DFT results

formula, system, method, "ΔG_pbx (pH 7, 1.23 V) [eV/atom]", "mole fraction of constituent elements other than O and H leached or evolved as gas at 1.23 V, pH 7 [%]", "V(O-containing solid products)/V(parent) at pH 7, E = 1.23 V"
cubic perovskite barium zirconate, pH: 7, "a Pourbaix diagram (r²SCAN, with tabulated energies of ions and oxides)", 0.23, 50, 0.5